Simulation summary

| formula | space group | functional | energy of formation [eV per atom] | measured |
|---|---|---|---|---|
| RbGeI₃ | Pm-3m | r²SCAN | -0.86 | - |
| Lu₂WOs₅Si₂ | P4/mbm | GGA-PBE | -0.37 | - |
| B2 ScAg | - | GGA-PBE | -0.29 | formation enthalpy -52.5 kJ/mol |
| Ca2RhH6 | I4/mmm | r²SCAN | -0.64 | - |